{"formula": "Ga5Sn", "sg": "Cmmm", "xc": "DFT (r2SCAN)", "lowest ω_opt(Γ) (< 0 if imaginary) [1/cm]": -50.33}
{"formula": "ordered LaP0.5Sb0.5", "sg": "P4/mmm", "xc": "DFT (LDA)", "lowest ω_opt(Γ) (< 0 if imaginary) [1/cm]": 68.32}
{"formula": "SrBe2P2", "sg": "I4/mmm", "xc": "DFT-PBEsol", "lowest ω_opt(Γ) (< 0 if imaginary) [1/cm]": 112.2}
{"formula": "CaRu2Sb2", "sg": "I4/mmm", "xc": "HSEsol", "lowest ω_opt(Γ) (< 0 if imaginary) [1/cm]": 115.0}
{"formula": "RuPtAl2", "sg": "P4/mmm", "xc": "DFT-PBEsol", "lowest ω_opt(Γ) (< 0 if imaginary) [1/cm]": 135.7, "reflectivity at 589 nm [%]": 50.68, "RI at 589 nm": 3.244, "imaginary refractive index (589 nm)": 2.881, "RI at 193 nm": 2.318}
{"formula": "zinc-blende BeSe", "sg": "F-43m", "case": "biaxially strained by -2.4% in the (111) plane", "xc": "DFT (r2SCAN)", "lowest ω_opt(Γ) (< 0 if imaginary) [1/cm]": 504.8}
{"formula": "CaMg3Se4", "sg": "Cm", "case": "external pressure of 1 GPa", "xc": "DFT-PBEsol", "lowest ω_opt(Γ) (< 0 if imaginary) [1/cm]": 63.26, "mean electronic dielectric constant ε∞": 5.195, "direction-averaged n(0)": 2.279}
{"formula": "Ca4Ag3AuAs4", "sg": "Imm2", "xc": "SevenNet-l3i5 (machine-learned potential)", "lowest ω_opt(Γ) (< 0 if imaginary) [1/cm]": -51.83}
{"formula": "L10 NiPd", "xc": "PET-OMat-S (machine-learned potential)", "lowest ω_opt(Γ) (< 0 if imaginary) [1/cm]": 180.5}
{"formula": "MnTiF6", "sg": "R-3", "case": "in the unit cell of MnNiF6", "xc": "DFT-PBEsol", "lowest ω_opt(Γ) (< 0 if imaginary) [1/cm]": 124.1}
{"formula": "TaCoRh", "sg": "C2/m", "case": "-0.5% biaxial strain in the (001) plane", "xc": "PET-OMat-S (machine-learned potential)", "lowest ω_opt(Γ) (< 0 if imaginary) [1/cm]": 103.2}
{"formula": "RuGa2", "sg": "Fddd", "case": "biaxially strained by +1% in the (100) plane", "xc": "DFT-PBEsol", "lowest ω_opt(Γ) (< 0 if imaginary) [1/cm]": 82.60}
{"formula": "Ta2WNi", "sg": "P4/mmm", "xc": "DFT (r2SCAN)", "lowest ω_opt(Γ) (< 0 if imaginary) [1/cm]": 92.46}
{"formula": "γ-H4NBr", "case": "uniaxial ε_[100] = +1.5%, ε⊥ = 0", "xc": "HSE06+D3", "lowest ω_opt(Γ) (< 0 if imaginary) [1/cm]": 72.35}
{"formula": "M-type LuTaO4", "sg": "C2/c", "case": "-1.6% biaxial strain in the (001) plane", "xc": "DFT-PBEsol", "lowest ω_opt(Γ) (< 0 if imaginary) [1/cm]": 110.1, "mean electronic dielectric constant ε∞": 4.873, "direction-averaged n(0)": 2.208, "lab value": "unstrained LuTaO4 (M'-type fergusonite, P2/a, P2/c): electronic permittivity = 4.18 (ceramic, 300 K, infrared reflectivity fit)"}
{"formula": "ordered Cs0.5Rb0.5NaS", "sg": "P4mm", "xc": "SG4", "lowest ω_opt(Γ) (< 0 if imaginary) [1/cm]": 57.84, "mean electronic dielectric constant ε∞": 3.843, "direction-averaged n(0)": 1.960, "optical birefringence (extraordinary minus ordinary)": 0.008}
{"formula": "BaZrO3", "sg": "P6_3/mmc", "xc": "DFT (r2SCAN)", "lowest ω_opt(Γ) (< 0 if imaginary) [1/cm]": -84.38, "mean electronic dielectric constant ε∞": 4.293, "direction-averaged n(0)": 2.072, "optical birefringence (extraordinary minus ordinary)": 0.007, "lab value": "BaZrO3 (Pm-3m): electronic permittivity = 4"}
{"formula": "Ag7Cu", "sg": "R-3m", "xc": "MEAM (force field)", "lowest ω_opt(Γ) (< 0 if imaginary) [1/cm]": 29.63}
{"formula": "PbGe3", "sg": "R-3m", "case": "in the unit cell of SnGe3", "xc": "MACE-MPA-0 (machine-learned potential)", "lowest ω_opt(Γ) (< 0 if imaginary) [1/cm]": 21.15}
{"formula": "CuMoO4-III", "sg": "P-1", "case": "-3% biaxial strain in the (010) plane", "xc": "PET-OMat-S (machine-learned potential)", "remark": "not the ground state", "lowest ω_opt(Γ) (< 0 if imaginary) [1/cm]": 99.14}
{"formula": "CuAu-ordered CuInS2", "sg": "P-4m2", "case": "+3% biaxial strain in the (100) plane", "xc": "BEEF-vdW", "lowest ω_opt(Γ) (< 0 if imaginary) [1/cm]": 59.94}
{"formula": "ordered Ta2Ga0.5In0.5C", "sg": "P-6m2", "xc": "PET-OMat-S (machine-learned potential)", "lowest ω_opt(Γ) (< 0 if imaginary) [1/cm]": 55.41}
{"formula": "AgCuTl2S4", "sg": "I-42m", "case": "+1.2% biaxial strain in the (001) plane", "xc": "DFT (r2SCAN)", "lowest ω_opt(Γ) (< 0 if imaginary) [1/cm]": 41.93}
{"formula": "NbAsO5", "sg": "P4/n", "xc": "DFT (r2SCAN)", "lowest ω_opt(Γ) (< 0 if imaginary) [1/cm]": 95.59}